Calculated properties

When Ag3Zn (C2/m) is calculated with DFT-r2SCAN, the volume is 16 A^3/atom.

When Na2Li2ZrO4 (C2/m) is calculated with DFT-r2SCAN, the volume is 12 A^3/atom.

When Y2Ge3 (Immm) is calculated with DFT-r2SCAN, the volume is 22 A^3/atom.

We ran DFT-r2SCAN on Cs$_{4}$AgI$_{3}$ (Cmmm, no. 65) (at 4 GPa) and found that its volume is 44 A^3/atom.

When MoCu (Pmma) is calculated with optB86b-vdW, the volume is 14 A^3/atom.

When Y2N (P-3m1) is calculated with DFT-PBEsol, the volume is 21 A^3/atom.

When rock-salt cadmium(II) sulfide (Fm$\bar{3}$m, no. 225) is calculated with MACE-MPA-0 (machine-learned potential), the volume is 21 A^3/atom. When CdS (F-43m) is measured, the volume is 24.81 Å³/atom (diffraction).

We ran DFT-r2SCAN on Hg4In5Te (C2/m) and found that its volume is 28 A^3/atom.

We ran PET-OMat-S (machine-learned potential) on CoBiS (Pmn2$_{1}$, no. 31) and found that its volume is 18 A^3/atom.

We ran PET-MAD-S 1.6 (machine-learned potential) on LaRhGa (P4/nmm, no. 129) and found that its volume is 23 A^3/atom.

We ran WC on Ca5Se4Te (I4/m) (-2% biaxial strain in the (001) plane) and found that its volume is 26 A^3/atom.

We ran SevenNet-0 (machine-learned potential) on GaAlAs$_{2}$ (Cm, no. 8) and found that its volume is 24 A^3/atom.

When Mg$_{6}$GaSn (P4/mmm, no. 123) is calculated with DFT-PBEsol, the volume is 21 A^3/atom.

When Mg$_{3}$IrO$_{6}$ (R$\bar{3}$, no. 148) is calculated with DFT-r2SCAN, the volume is 11 A^3/atom.

When Ta$_{2}$NbMo$_{3}$ (P4/mmm, no. 123) is calculated with DFT-r2SCAN, the volume is 17 A^3/atom.

When CuPt-ordered InAlP2 (R3m) (at 1.5 GPa) is calculated with GFN1-xTB (tight binding), the volume is 23 A^3/atom.

We ran AM05 on molybdenum borocarbide (Mo$_{2}$BC) (Cmcm, no. 63) and found that its volume is 10 A^3/atom.

When Cr$_{3}$Ge (Fm$\bar{3}$m, no. 225) (-0.5% biaxial strain in the (111) plane) is calculated with PET-OMat-S (machine-learned potential), the volume is 13 A^3/atom.

When MgPb$_{3}$TeS$_{2}$Se (P1, no. 1) (at 0.5 GPa) is calculated with DFT-PBEsol, the volume is 26 A^3/atom.

We ran DFT-r2SCAN on Li$_{16}$Ta$_{2}$ON$_{8}$ (R$\bar{3}$, no. 148) and found that its volume is 10 A^3/atom.

When FeCo4 (I4/m) is calculated with DFT-r2SCAN, the volume is 11 A^3/atom.

We ran DFT-r2SCAN on Hf$_{5}$Rh$_{6}$In (Immm, no. 71) and found that its volume is 17 A^3/atom.

When Pd$_{6}$Ga$_{2}$P (P$\bar{6}$2m, no. 189) is calculated with DFT-r2SCAN, the volume is 15 A^3/atom.

When Pd$_{5}$Zn (P4/mmm, no. 123) is calculated with DFT-r2SCAN, the volume is 15 A^3/atom.